formula	symmetry	case	functional	remark	result	experimental value
Ga3Ir on amorphous HfO2	-	-	r2SCAN with HSE06 band edges	a learned potential made the glass; doubtful	barrier height ΦBp 4.054 eV	-
TaSi2 (10-11)/ZnGa2S4 (100)	-	-	r2SCAN+rVV10 with HSE06 band edges	this method failed a lab check: a barrier's change between two metals on one substrate	barrier height ΦBn 1.55 eV; barrier height ΦBp 2.02 eV	-
CaMg4Ag	Pmma	-	r2SCAN	-	atomic volume 24.5 Å3/atom	-
KHC3O2	P21/c	at 300 K	r2SCAN	-	lattice thermal conductivity along the a axis within a single 100 nm grain 0.77 W m⁻¹ K⁻¹; c-axis lattice thermal conductivity of a single 100 nm grain 1.4 W m⁻¹ K⁻¹	-
Li2BaAsH	Cmcm	-	r2SCAN shifted to the HSE06 gap	-	refractive index for 589 nm light polarised parallel to the a-axis 2.82; refractive index along the b axis at 589 nm 3.12; refractive index along the c axis at 589 nm 3.12	-
TaCoAu2	P4mm	-	r2SCAN	-	worst-axis resistivity scaling figure of merit ρ0 × λ 23.0 ×10⁻¹⁶ Ω m²	-
Cs4Pm3YS8	R-3m	-	r2SCAN+rVV10 shifted to the HSE06 gap	-	refractive index extrapolated to infinite wavelength 2.18; clamped-ion dielectric permittivity ε(∞) 4.75; optical constant n at 589 nm 2.29; static electronic birefringence 0.068; birefringence value (Δn) at λ = 589 nm 0.087; Abbe number 14	-
amorphous Zr0.6Ta0.4O2.2 on GaP	-	-	r2SCAN with hybrid band edges	a learned potential made the glass; this method failed its lab check	conduction-band offset ΔEc (Zr0.6Ta0.4O2.2 relative to GaP) 0.908 eV; valence-band offset ΔEv (hole barrier) 2.342 eV	-
Mg2CdSe2Te	Cmc21	-	PET-OMat-S (machine-learned potential)	-	min. optical phonon freq. at Γ (imag. as negative) 38.47 1/cm	-
ZrNb2C3	Immm	(010) surface	the study of adsorption in HSE06 (starting from r2SCAN's structures)	-	DFT-HSE06 adsorption energy of atomic hydrogen 0.092 eV	-
α-Bi	-	+1.5% uniaxial strain along [1-100]	PET-OMat-S (machine-learned potential)	without LO-TO splitting	highest optical phonon frequency at Γ 95 1/cm	unstrained Bi (rhombohedral (A7), R-3m): highest zone-centre phonon = 98 cm⁻¹ (Raman)
HfV2Ni4As4	Pm	-	r2SCAN	-	D(EF) with spin-orbit interaction 0.35 per eV per atom	-
Li4MnTaO6	C2	-	r2SCAN+U	-	modulus of the Mn atomic spin moment with SO coupling 3.31 μB; total spin mag. moment incl. SO coupling 4.00 μB per formula unit	-
La5As4Bi	I4/mmm	-1% uniaxial strain along [110]	r2SCAN	-	reflectance (589 nm) 33.26 %; optical constant n at 589 nm 3.168; k at 589 nm 1.270; optical constant n at 193 nm 1.438; k at 193 nm 2.416	-
CrB-type ThRh	-	-	r2SCAN	-	electron–phonon mass-enhancement parameter λ 0.37; relative contribution of the three lowest phonon branches to λ 52 %; Tc 0.00 K; superconducting Tc from anisotropic theory 0.10 K; Sommerfeld constant γ including the electron-phonon factor (1 + λ) 3.9 mJ/(K² mol of formula units); density of states at the Fermi level for both spins 0.61 per eV per atom	superconducting temperature = 0.36 K (B_f)
Y2RhAl4Ge2	I4/mmm	-	r2SCAN	-	bulk modulus 98 GPa	-